DFT results

* GaGeO$_3$ [No. 15]: r2SCAN heat of formation -1.61 eV per atom
* ordered K$_{1.5}$Na$_{0.5}$Te [No. 115]: r2SCAN heat of formation -1.17 eV per atom
* CuMgF$_5$ [No. 71]: r2SCAN heat of formation -2.51 eV per atom
* TiRu$_5$Si$_4$ [No. 123]: r2SCAN+D3(BJ)-ATM heat of formation -0.73 eV per atom
* Ca$_3$BN$_3$ [No. 176]: HSE06 heat of formation -1.01 eV per atom
* KMnCrSe$_3$ [No. 11]: r2SCAN heat of formation -1.07 eV per atom
* AcCd2Ga2 [I4/mmm]: r2SCAN heat of formation -0.51 eV per atom
* CsTl2CdF5 [Immm]: r2SCAN heat of formation -2.31 eV per atom
* Au$_2$SnGeBr$_6$ [No. 148]: SCAN+rVV10 (remark: doubtful: it includes the strain energy of another functional's geometry) heat of formation -0.47 eV per atom
* nickel subsulphide [No. 155]: HSE06 heat of formation -0.38 eV per atom [experiment: formation enthalpy = -216 kJ/mol (at 298 K, by oxide-melt solution calorimetry)]
* CaMg2Pd2Sn2 [R-3m]: r2SCAN heat of formation -0.58 eV per atom
* MgCd$_2$Zn$_3$Te$_6$ [No. 156]: PBEsol heat of formation -0.44 eV per atom
* KPbAlCl6 [P312]: r2SCAN+rVV10 heat of formation -1.79 eV per atom
* CaNiSi$_3$ [No. 107]: r2SCAN heat of formation -0.49 eV per atom
* ordered Y$_2$Mg$_{0.5}$Zn$_{0.5}$ [No. 123]: r2SCAN heat of formation -0.14 eV per atom
* MgTiAg$_4$ [No. 65]: rVV10 (remark: doubtful: it includes the strain energy of another functional's geometry) heat of formation -0.04 eV per atom
* K(NH$_3$)$_2$NH$_2$ [No. 20]: r2SCAN+rVV10 heat of formation -0.40 eV per atom
* ordered Hf$_{0.5}$Ti$_{0.5}$N [No. 194]: r2SCAN heat of formation -1.88 eV per atom
* Zr$_8$SnGe$_7$O$_{32}$ [No. 82]: HSE06 heat of formation -2.64 eV per atom
* YPd$_2$Zn [No. 225]: LDA heat of formation -0.79 eV per atom
* BaSb$_2$ [No. 7]: r2SCAN+rVV10 heat of formation -0.85 eV per atom
* Hf2O [Pnnm]: r2SCAN heat of formation -1.88 eV per atom
* chromium tetraphosphide [No. 15]: optB86b-vdW heat of formation -0.33 eV per atom
* Ca$_8$LaPd$_6$ [No. 148]: r2SCAN heat of formation -0.59 eV per atom
* Fe$_3$Pd$_6$Pt [No. 11]: r2SCAN heat of formation -0.13 eV per atom
* Cd$_5$ZnS$_4$Te$_2$ [No. 156]: HSE06 heat of formation -0.65 eV per atom
* sodium metatantalate [No. 63]: r2SCAN heat of formation -2.90 eV per atom [experiment: NaTaO3 (orthorhombic perovskite, Pnma): formation enthalpy = -1378 kJ/mol (powder, 298 K, oxide melt solution calorimetry with thermochemical cycle)]
* AgHg2BSe4 [I-4]: PET-MAD-S 1.6 (machine-learned potential) heat of formation -0.18 eV per atom
* MoNi14Rh [Amm2]: r2SCAN heat of formation 0.04 eV per atom
* LiTl$_2$CuSiTe$_4$ [No. 46]: r2SCAN+rVV10 heat of formation -0.35 eV per atom
* Cs$_2$NbBr$_2$Cl$_4$ [No. 139]: r2SCAN+rVV10 heat of formation -1.90 eV per atom
* ordered Mg$_{0.25}$Zn$_{0.75}$Cl$_2$ [No. 5]: PBEsol heat of formation -1.34 eV per atom